{"formula": "SnO2 (rutile, P42/mnm, Z = 2)", "source": "measured", "unit-cell volume": "71.61 Å³, or 11.94 Å³ per atom"}
{"formula": "V3Pb5ClO12 (P63/m, 42 atoms per cell, diffraction)", "source": "measured", "unit-cell volume": "671.3 Å³, or 15.98 Å³ per atom"}
{"formula": "PH9PtC3Cl2 (P21/c, 64 atoms per cell, 293 K, diffraction)", "source": "measured", "unit-cell volume": "797.2 Å³, or 12.46 Å³ per atom"}
{"formula": "C8H8Br2CoN4 (I4122, Z = 4, 293 K, diffraction)", "source": "measured", "unit-cell volume": "1142 Å³, or 12.41 Å³ per atom"}
{"formula": "Ca3BiN (Pm-3m, Z = 1, diffraction)", "source": "measured", "unit-cell volume": "116.8 Å³, or 23.36 Å³ per atom"}
{"formula": "FePd3 (AuCu3 type, Pm-3m, Z = 1, 296 K, ordered, about 12% Pd on Fe sites, neutron powder diffraction)", "source": "measured", "unit-cell volume": "57.16 Å³, or 14.29 Å³ per atom"}
{"formula": "KDy2Cl7 (P21/c, 40 atoms per cell, diffraction)", "source": "measured", "unit-cell volume": "1106 Å³, or 27.66 Å³ per atom"}
{"formula": "NbSbO4 (Pna21, 24 atoms per cell, diffraction)", "source": "measured", "unit-cell volume": "323.3 Å³, or 13.47 Å³ per atom"}
{"formula": "Sr5P3ClO12 (P63/m, 42 atoms per cell, diffraction)", "source": "measured", "unit-cell volume": "606.6 Å³, or 14.44 Å³ per atom"}
{"formula": "Yb5Si3 (Mn5Si3 type, P63/mcm, 16 atoms per cell)", "source": "measured", "unit-cell volume": "363.1 Å³, or 22.69 Å³ per atom"}
{"formula": "CeSiBO5 (P31, 24 atoms per cell, diffraction)", "source": "measured", "unit-cell volume": "271.8 Å³, or 11.32 Å³ per atom"}
{"formula": "BaNiO3 (hexagonal, P63/mmc, 10 atoms per cell)", "source": "measured", "unit-cell volume": "132 Å³, or 13.20 Å³ per atom"}